Simulation summary

* Ca₂SnIrO₆ (space group P2₁/c, no. 14): r2SCAN shifted to the HSE06 gap refractive index extrapolated to infinite wavelength 2.45, clamped-ion dielectric permittivity ε(∞) 6.02, refractive index n (λ = 589 nm) 1.43, static electronic birefringence 0.158, Δn at 589 nm 1.414, E_onset (direct absorption, α = 1/μm) 1.73 eV
* V₄SiC₂ (space group Cmcm, no. 63), point defect Niᵢ: r2SCAN E_bind (single Ni interstitial) -2.51 eV, volume occupied by a single inserted Ni atom 13.9 Å^3, Δμ_tot of the cell upon incorporation of a single Ni atom 0.00 μ_B
* KCaInSe₃ (space group Cmcm, no. 63): r2SCAN+rVV10 number of electrons in occupied 3p states per K atom 6.0, centre of gravity of the occupied K 3p states with respect to the top of the valence band -13.32 eV, number of electrons in occupied 5s states per In atom 1.0, centre of gravity of the occupied In 5s states with respect to the top of the valence band -5.91 eV, number of electrons in occupied 5p states per In atom 1.8, number of electrons in occupied 4p states per Se atom 4.9
* InP, diffusion of interstitial N, q = +1, unpaired electrons: 2: HSE06 (remark: If the spin changes on the way, to 0 unpaired electrons, the barrier in r2SCAN could be as low as 1.08 eV; If the spin changes on the way, to 0 unpaired electrons, the barrier in HSE06 could be as low as 1.18 eV) migration barrier in all three dimensions 1.66 eV
* BiRhBr₆ (space group C2, no. 5), nanosheet, 1L: HSE06+D3 cleaving energy 0.14 J m⁻²
* Ba₂CrN₃ (space group P1̄, no. 2): r2SCAN shortest Cr–N distance 1.70 angstrom, shortest Ba–N distance 2.77 angstrom
* Y₂MgTe₃ (space group R3̄c, no. 167): r2SCAN+rVV10 electronic density of states at the Fermi level N(E_F) 0.38 per eV per atom
* YBO₂Se (space group Cmc2₁, no. 36), point defect Cr(Y): r2SCAN with HSE06 band edges (remark: further charges may be stable) zero-phonon line energy E_ZPL for capture of a hole by the defect with charge -1 1.72 eV, reorganisation energy λ for hole capture by a centre of charge -1 0.71 eV, average phonon energy for hole capture in charge state -1 30 meV, lower bound on the HR factor for hole capture at charge -1 23.8, classical activation energy for non-radiative capture of a hole by the defect with charge -1 0.36 eV, E_em (radiative h⁺ capture, initial charge -1) 1.01 eV
* In3Ga3SSe5, sheet: HSE12 calculated width of the largest electronic gap close to E_F 2.651 eV, calculated occupied-unoccupied gap 2.651 eV
* Sr₂Rh₄InAs₃ (space group P4̄m2, no. 115): r2SCAN interband part of Im ε(ω) at a photon energy of 3 eV 7.4, interband part of Im ε(ω) at a photon energy of 5 eV 6.2
* Ca₃PdAg₃ (space group C2/m, no. 12): r2SCAN Bader partial charge averaged over Ca sites 1.37 e, Bader partial charge averaged over Pd sites -1.08 e, Bader partial charge averaged over Ag sites -1.01 e
* Ba₂PbO₄ (space group Pbam, no. 55): PBEsol atomic volume 17.5 A^3/atom; vs measured: Ba2PbO4 (I4/mmm): volume 17.44 Å³/atom (diffraction)
* InₓGa₁₋ₓP (x = 0.4375)/AlAs₁₋ₓPₓ (x = 0.25) interface, pseudomorphic on In₀.₅Ga₀.₅P(001): HSE06 with spin–orbit coupling conduction band offset E_c(AlAs₀.₇₅P₀.₂₅) − E_c(In₀.₄₃₇₅Ga₀.₅₆₂₅P) -0.188 eV, valence band offset E_v(In₀.₄₃₇₅Ga₀.₅₆₂₅P) − E_v(AlAs₀.₇₅P₀.₂₅) 0.180 eV, calculated band gap E_g of In₀.₄₃₇₅Ga₀.₅₆₂₅P 1.935 eV, calculated band gap E_g of AlAs₀.₇₅P₀.₂₅ 1.927 eV
* Mo₁₀B₄AsP (space group I422, no. 97), uniaxial strain ∥ [100]: -2%: r2SCAN atomic volume 12.5 A^3/atom
* beta-TaON: r2SCAN+rVV10 atomic volume 10.6 A^3/atom; vs measured: volume 10.66 Å³/atom (diffraction)
* Au₅SiSb (space group P4/mmm, no. 123): r2SCAN DOS(E_F) (with SOC) 0.24 per eV per atom
* Fe3Al2Si3 (space group P-1), electrons: r2SCAN with spin–orbit coupling (remark: The undoped crystal's own electrons and holes change the coefficient by 10 μV/K or more up to 10¹⁸ per cm³ at 300 K, up to 10²⁰ at 600 K and up to 10²¹ at 900 K, and the second set's often at heavier doping and lower temperature too. Those values, of which some even have their sign reversed, hang on the gap, and on giving electrons and holes the same relaxation time. HSE06 gives these bands a gap of 1.00 eV) thermopower at 600 K for a doping level of 1e+18 cm⁻³ 274 μV K⁻¹, thermopower at 600 K for a doping level of 1e+19 cm⁻³ 106 μV K⁻¹, thermopower at 600 K for a doping level of 1e+20 cm⁻³ -375 μV K⁻¹, thermopower at 600 K for a doping level of 1e+21 cm⁻³ -220 μV K⁻¹
* Y₂CuGe₄O₁₂ (space group P1̄, no. 2): r2SCAN+U volume magnetization μ_0M 0.046 T
* KH₇C₃O₃ (space group C2/m, no. 12): HSE06 clamped-ion dielectric permittivity ε(∞) 2.43, refractive index (RI) 1.56, double refraction 0.022, normal-incidence reflectance below the band gap 0.048, α_e 9.21 Å³ per formula unit
* Te₂SO₇(010) on BaSnO₃(100): r2SCAN+rVV10 work of separation per unit area 0.186 J m⁻², shortest nearest-neighbor distance across the interface 2.35 angstrom, interface dipole -0.855 eV
* Cs₂BiGaBr₆ (space group I4/m, no. 87): r2SCAN+rVV10 shifted to the HSE06 gap refractive index extrapolated to infinite wavelength 2.46, clamped-ion dielectric permittivity ε(∞) 6.04, refractive index n (λ = 589 nm) 2.99, static electronic birefringence 0.062, Δn at 589 nm 0.109, E_onset (direct absorption, α = 1/μm) 1.15 eV
* CTi₂ (space group P3̄m1, no. 164): HSE06 lowest zone-center optical phonon frequency (negative if imaginary) 266.6 cm⁻¹
* Sr2MgNi3Ge4 (space group P-4m2): r2SCAN CIE L* 76, CIELAB red-green coordinate a* 3, b* value 17, chroma (C*_ab) 17
* perovskite SrGeO₃: HSE06+D3 atomic volume 10.7 A^3/atom; vs measured: SrGeO3 (C2/c): volume 15.91 Å³/atom (293 K, diffraction)